GdPd2In in Fm-3m; DFT-r2SCAN; density: 10.27 g/cm³; energy above competing phases: 31 meV/atom; cohesive energy: 4.46 eV/atom; states at Fermi level: 0.53 per eV per atom
AgAlGeSe4 in I-4, #82; DFT-r2SCAN; formation energy: -0.6 eV/atom
Nb2MoRu in P4/mmm, #123; DFT-r2SCAN; lowest optical phonon at the zone centre (negative if imaginary): 123.8 cm⁻¹
CuZnTeI in R3m; r2SCAN with spin-orbit coupling; linear coefficient of the valence edge's spin splitting in r2SCAN: 0.05 eV Å; valley splitting of the valence edge in r2SCAN: 0.000 meV
KInSe2 in I4/mcm; DFT-PBEsol; bulk modulus: 23 GPa
RbK2As in Fm-3m, #225, temperature: 600, doping: 21; scattering in proportion to the density of states in r2SCAN; Seebeck coefficient with 10²¹ holes per cm³ at 600 K, with scattering in proportion to the density of states: 232 μV/K
SnSiO4 in F-43m, #216; rigid-ion Morse (force field); volume: 23 Å³/atom
antifluorite Li2Te in Fm-3m; DFT-PBEsol; hole mass (harmonic mean over directions): 0.448 m_e; shear modulus (Hill average): 18.81 GPa; Young's modulus (Hill average): 45.87 GPa; elastic constant C11: 48.13 GPa; elastic constant C12: 16.77 GPa
W4Be2C5 in R-3m, #166; DFT-r2SCAN; bulk modulus: 354 GPa
chalcopyrite-ordered GaInAs2; DFT-r2SCAN; volume: 25 Å³/atom
Ba2Fe6O11 in C2/m, #12; r2SCAN+U; volume: 14 Å³/atom; vs experiment: Ba2Fe6O11 (Pnnm): volume = 13.97 Å³/atom (diffraction)
WCr3O8 in Cmmm, #65, (001)-plane biaxial strain: -0.8%; MACE-MPA-0 (machine-learned potential); energy relative to the unstrained cell: 1.361 meV/atom; mean in-plane stress, positive in tension: -2.572 GPa
Na5(C2)(CN)(CN2) in Imm2, #44; DFT-HSE06; computed least direct gap: 4.85 eV
CrNiSi in Pnma, #62, NSP calculation; DFT-r2SCAN; computed band gap: 0.0 eV
Ge2As2Te5 in P-3m1, #164; r2SCAN+D4; net magnetic moment: 0.0 μB/atom
La2TbS4 in I-42d, #122; DFT-r2SCAN (remark: 4f moments left out); net magnetic moment: 0.0 μB/atom
Li2PbGeS4 in I-42m, #121; r2SCAN, of the electrons alone, at long wavelengths; refractive index: 2.588; birefringence: 0.011
NbAlC in P4/nmm, #129; DFT-PBEsol; lowest optical phonon at the zone centre (negative if imaginary): 124.1 cm⁻¹
CaLa2Se4 in I-42d, #122, NSP calculation; DFT-r2SCAN; shear modulus: 31 GPa; Young's modulus: 78 GPa
BaDy2NiO5 in Immm, #71; r2SCAN+U (remark: 4f moments left out); net magnetic moment: 0.0 μB/atom
cubic Mg2Si, under uniaxial strain of -1.5% in the [001] direction; HSE03 (remark: doubtful: the step to a band edge, which was taken from another method's bands, may not hold here); computed band gap: 0.3 eV; vs experiment: unstrained Mg2Si (antifluorite, Fm-3m): band gap = 0.77 eV (0 K, indirect)
Ba2NiAsO6 in R-3m, #166; r2SCAN+U; formation energy: -2.2 eV/atom
Sr2CoTeO6 in P21/c; r2SCAN+rVV10; largest atomic moment: 2.53 μB; magnetisation: 0.00 T; lead of parallel spins over the best other order: -21 meV per magnetic atom; vs experiment: ordered moment = 2.25 μB (for Co, 4 K, neutron powder diffraction)
tetragonal CsO2 in I4/mmm; DFT-PBE; density of states within about 0.2 eV of the Fermi level: 2.171 states/eV per atom; mean Fermi velocity: 0.910 10⁵ m/s
MgIn2Se4 in P21/m, #11; r2SCAN+rVV10; density: 4.93 g/cm³; energy above competing phases: 26 meV/atom; cohesive energy: 3.45 eV/atom
Ba3UO6 in R-3, #148, temperature: 300; Boltzmann equation in PET-OMat, on a structure that the potential relaxed and DFT didn't; mean lattice thermal conductivity at 300 K by the Boltzmann equation in a learned potential: 3.15 W/(m K); lattice thermal conductivity in its best direction at 300 K by the Boltzmann equation in a learned potential: 3.31 W/(m K); lattice thermal conductivity in its worst direction at 300 K by the Boltzmann equation in a learned potential: 2.82 W/(m K); ratio of the best direction's lattice thermal conductivity to the worst's at 300 K by the Boltzmann equation in a learned potential: 1.17; mean lattice thermal conductivity with one isotope of each element at 300 K by the Boltzmann equation in a learned potential: 3.15 W/(m K); mean width of the phonons, as a share of their frequency, at 300 K by the Boltzmann equation in a learned potential: 3.2 %
CdI2-type PtSe2, atomically thin sheet, 3 layers thick; DFT (LDA) (remark: doubtful: it includes the strain energy of another functional's geometry); cleavage energy: 0.5 J/m2
BaAuP in P63/mmc, #194; DFT-r2SCAN; density: 7.84 g/cm³; energy above competing phases: -128 meV/atom; cohesive energy: 3.99 eV/atom; states at Fermi level: 0.07 per eV per atom
SnGeTe2 in R3m; r2SCAN, of the electrons alone, at long wavelengths; birefringence: 1.785; refractive index: 4.620
BeZnS2 in P63mc, #186; DFT-PBEsol; lowest optical phonon at the zone centre (negative if imaginary): 69.35 cm⁻¹; mean electronic relative permittivity: 5.692; mean lattice thermal conductivity at 300 K: 28.04 W/(m K); lattice thermal conductivity across the c axis at 300 K: 31.69 W/(m K); lattice thermal conductivity along the c axis at 300 K: 20.75 W/(m K); mean lattice thermal conductivity at 300 K with a single isotope of each element: 30.08 W/(m K)
CsBCl4 in Pnma, #62; r2SCAN+rVV10; density: 2.84 g/cm³; energy above competing phases: -91 meV/atom; cohesive energy: 3.71 eV/atom
TaMoS2Se2 in P-6m2, #187; PBE+D3(BJ); density: 7.183 g/cm³; mean distance to the nearest neighbour: 2.496 Å; lattice constant a: 3.290 Å; lattice constant c: 12.31 Å; mean distance from the Ta site to its 6 nearest neighbours: 2.464 Å